First-principles data

crystal & symmetry & system & method & remark & result & experiment \\
\hline
Sc2TiPt3 & Immm, orthorhombic & - & r2SCAN & - & Ti quadrupolar coupling constant CQ (absolute value) 14.5 MHz; highest zero-field quadrupole resonance frequency of the Ti nuclei 3.09 MHz & - \\
BaHfSe3 & P-1, triclinic & - & r2SCAN+rVV10 & - & E_hull 43 meV atom⁻¹; cohesive energy Ec 5.30 eV per atom; density 6.48 g/cm3; formation enthalpy with spin-orbit coupling -1.899 eV per atom & - \\
Sc3Pd4Ge2Si2 & Immm, orthorhombic & - & r2SCAN & - & unscreened intraband plasma energy 3.04 eV; minimum unscreened ħω_p over polarizations 2.41 eV; lowest plasmon energy 16.97 eV; fraction of incident sunlight absorbed by an opaque specimen 50 %; daylight transmittance of a 10 nm film 24 %; energy width ΔE of the hyperbolic window 0.00 eV & - \\
Sr2FeSbO6 (100) & I4/m, tetragonal & terminated by 2 O, with Sr2FeSbO2 beneath, from the bulk band edges & HSE06 & - & surface IP 7.17 eV & - \\
YAg(CO3)2 & C2/c, monoclinic & electron transport & r2SCAN+SOC & - & thermopower S with 1e+18 carriers/cm³ at 600 K -562 μV K⁻¹; thermopower S with 1e+19 carriers/cm³ at 600 K -365 μV K⁻¹; thermopower S with 1e+20 carriers/cm³ at 600 K -178 μV K⁻¹; thermopower S with 1e+21 carriers/cm³ at 600 K -53 μV K⁻¹ & - \\
CaCu3(P2O7)2 & P2_1/c, monoclinic & - & r2SCAN & - & E_hull 30 meV atom⁻¹; cohesive energy Ec 5.13 eV per atom; density 3.90 g/cm3 & - \\
Ba6Nd2Ti4O17 & P6_3/mmc, hexagonal & - & r2SCAN & 4f levels left out & computed E_gap 3.26 eV & - \\
quaternary Heusler MnCoNiSn & F-43m & - & LDA+SOC & - & electronic density of states near the Fermi level (within about 0.2 eV) 0.931 states/eV per atom; largest local magnetic moment (spin contribution) 3.276 μ_B; magnitude of the largest atomic orbital magnetic moment 0.048 μ_B & - \\
PdAu2 & I4/mmm, tetragonal & - & r2SCAN & - & Vzz at the Pd nucleus 0.19 ×10²¹ V/m²; EFG asymmetry parameter η at the Pd site 0.00; Pd quadrupolar coupling constant CQ (absolute value) 3.08 MHz; highest zero-field quadrupole resonance frequency of the Pd nuclei 0.923 MHz & - \\
P4/mmm TiAl(110) on R3m InSe(0001) & - & - & r2SCAN+rVV10 & this method failed a lab check: work of separation & interfacial work of separation 1.18 J/m^2 & - \\
CsCdBr3 & P63/mmc & interstitial Cd & r2SCAN+rVV10 with HSE06 band edges & further charges may be stable & unpaired electron number in the q = +2 state 0.00; unpaired electron number in the q = +1 state 1; unpaired electron number in the q = 0 state 0.00 & - \\
KCu(CO3)F & Pmc2_1, orthorhombic & - & r2SCAN & - & vib. free energy (50 K) 83 meV atom⁻¹; vib. free energy (100 K) 81 meV atom⁻¹; vib. free energy (200 K) 69 meV atom⁻¹; vib. free energy (298 K) 50 meV atom⁻¹; vib. free energy (600 K) -41 meV atom⁻¹; vib. free energy (1000 K) -215 meV atom⁻¹ & - \\
ZnInAl2As3Se & Pm, monoclinic & - & HSE06 & - & atomic volume 24.3 Å^3/atom & - \\
LaCo4Ga & Cmmm & - & r2SCAN & - & electronic density of states near the Fermi level (within about 0.4 eV) 0.825 states/eV per atom; spin polarisation near the Fermi level -33.84 %; max. Γ phonon freq. (computed cell) 263.4 cm^-1; largest local magnetic moment (spin contribution) 1.824 μ_B & LaCo4Ga (alloy, P6/mmm): ordered moment 1.2 μB (for Co, 293 K, neutron powder diffraction) \\
Ga6S7 & P2_1/m, monoclinic & - & r2SCAN & - & density 4.09 g/cm3; E_compound − E_competing phases 184 meV atom⁻¹; cohesive energy Ec 3.51 eV per atom & - \\
Be2PN3 & Cmc2_1, orthorhombic & at a temperature of 600 K & r2SCAN & - & frequency ω at which the normalized cumulative κL of 100 nm grains reaches 50% 271 cm^-1; frequency ω at which the normalized cumulative κL of 100 nm grains reaches 90% 548 cm^-1 & - \\